cubic BAs (F-43m), geometry optimized with r2SCAN | an optimally tuned hybrid with spin-orbit coupling | calculated minimum direct band gap 3.98 eV [experiment: smallest direct gap = 4.12 eV (zinc blende, 300 K, spectroscopic ellipsometry)]
C20H12CuN2O4 (C2/c) | HSE06 | calculated minimum direct band gap 3.44 eV